Computed values

With r²SCAN, we obtain for Ti2PoO6 (space group P-31m, trigonal) a density of 6.22 g/cm³, an energy above competing phases of 3 meV/atom and a cohesive energy of 5.75 eV/atom.
Measurements on PdP3 (Im-3) find a density of 5.787 g/cm³ (x-ray). Calculations on PdP3 (space group Im-3) with r²SCAN yield a density of 4.84 g/cm³, an energy above competing phases of 81 meV/atom, a cohesive energy of 3.86 eV/atom and a states at Fermi level of 0.48 per eV per atom.
In the lab, CsAu3Se2 (P-3m1) shows a volume of 29.64 Å³/atom (diffraction). With GGA-PBE, we obtain for CsAu3Se2 (space group P-3m1, trigonal) a volume of 34.6 Å³ per atom.
Measurements on PbI2 (P-3m1) find a refractive index of 2.7. With r²SCAN, of the electrons alone, we obtain for PbI2 (space group P2_1/c, monoclinic) a refractive index of 2.587 and a birefringence of 0.146.
With r²SCAN, we obtain for InAlSiS4 (space group I222) a density of 2.74 g/cm³, an energy above competing phases of 14 meV/atom and a cohesive energy of 4.10 eV/atom.
Experiment gives KLuS2 (R-3m) a volume of 24.61 Å³/atom (301 K, diffraction). With PET-OMAD-S (machine-learned potential), we obtain for KLuS2 (space group R-3m, rhombohedral) a volume of 24.1 Å³ per atom.
Calculations on a 2D sheet of MoO3-II (space group P2_1/m, monoclinic) (2L) with rVV10 yield a cleavage energy of 0.44 J/m².
Calculations on KVO2(OH)2 (space group P2_1, monoclinic) with HSE yield a calculated least direct gap of 5.32 eV.